Computed values

formula & space group & system & theory & remark & formation energy [eV per atom] & lab value \\
\hline
Ca$_{2}$MgS$_{3}$ & P$\bar{3}$m1 & - & vdW-DF3-opt2 & - & -2.11 & - \\
K$_{4}$ZnSeS$_{2}$ & P$\bar{1}$ & - & HSE06 & - & -1.15 & - \\
TiRhCu2Ni2 & Imm2 & 1 + 1 superlattice & HSE06 & - & -0.15 & - \\
RbAgPtCl$_{6}$ & P312 & - & r2SCAN+rVV10 & - & -1.05 & - \\
jimboite (manganese orthoborate) & - & - & HSE06 & - & -2.25 & - \\
Hf$_{8}$CN$_{4}$ & R$\bar{3}$m & - & r2SCAN & - & -1.36 & - \\
TaMoC$_{2}$ & P$\bar{6}$m2 & 2/2 superlattice & MACE-MPA-0 (machine-learned potential) & - & -0.15 & - \\
BaNiPuS$_{4}$ & P$\bar{1}$ & - & r2SCAN & - & -1.59 & - \\
Na$_{2}$Sc$_{2}$RuO$_{6}$ & C2/m & - & r2SCAN & - & -2.54 & - \\
AgCu$_{5}$Pt$_{6}$O$_{12}$ & P2/m & - & r2SCAN & - & -0.62 & - \\
Mg$_{2}$PtPd & I4/mmm & - & r2SCAN & - & -0.83 & - \\
C$_{7}$H$_{10}$N$_{2}$O & Pca2$_{1}$ & - & r2SCAN+rVV10 & - & -0.18 & - \\
Ni$_{4}$CuSb & C2/m & - & r2SCAN & - & 0.00 & - \\
Mn2PtZn & F-43m & - & r2SCAN & - & -0.44 & - \\
V$_{6}$C$_{3}$B & R3 & - & vdW-DF-C09 & doubtful: it includes the strain energy of another functional's geometry & -0.53 & - \\
InIr$_{5}$ & P$\bar{3}$m1 & - & LDA & doubtful: it includes the strain energy of another functional's geometry & 0.16 & - \\
ZnGa$_{2}$HfO$_{6}$ & P$\bar{6}$m2 & - & SevenNet-0 (machine-learned potential) & doubtful: it includes the strain energy of another functional's geometry & -1.93 & - \\
Ni$_{7}$Sn & P$\bar{6}$m2 & - & GAM & doubtful & -0.11 & - \\
Ti2Cu3 & P4/nmm & - & r2SCAN & - & -0.13 & formation enthalpy = -46.8 kJ/mol (calorimetry) \\
perovskite rubidium manganese fluoride & Pm$\bar{3}$m & - & r2SCAN & - & -3.00 & - \\
ZrCo$_{2}$Rh$_{5}$ & P4/mmm & - & r2SCAN & - & -0.32 & - \\
Zn$_{7}$HgSe$_{7}$Te & P3m1 & - & PET-OMAD-S (machine-learned potential) & - & -0.56 & - \\
K$_{2}$CeScTe$_{4}$ & P2/m & - & r2SCAN+rVV10 & - & -1.55 & - \\
Zr$_{3}$AsTe$_{3}$ & P2$_{1}$/m & - & r2SCAN & - & -1.13 & - \\
SiSe (silicon monoselenide) & P2$_{1}$/c & - & r2SCAN & - & -0.34 & - \\
Ca$_{2}$Th$_{4}$P$_{5}$ & P$\bar{3}$m1 & - & r2SCAN & - & -1.55 & - \\
MgHf$_{3}$Pd$_{12}$ & P4/mmm & - & r2SCAN & - & -0.80 & - \\
Rb$_{2}$Ag$_{2}$HfSe$_{4}$ & C222 & - & r2SCAN+rVV10 & - & -1.11 & - \\
As3TeSe2 & P-3m1 & - & r2SCAN+D4 & - & -0.04 & - \\
Zr$_{4}$Co$_{2}$N & Fd$\bar{3}$m & - & r2SCAN & - & -0.72 & - \\
6H-SrMnO3 & P63/mmc & - & r2SCAN+U & - & -2.54 & - \\
YInCl$_{4}$ & C2/c & - & r2SCAN+rVV10 & - & -2.13 & - \\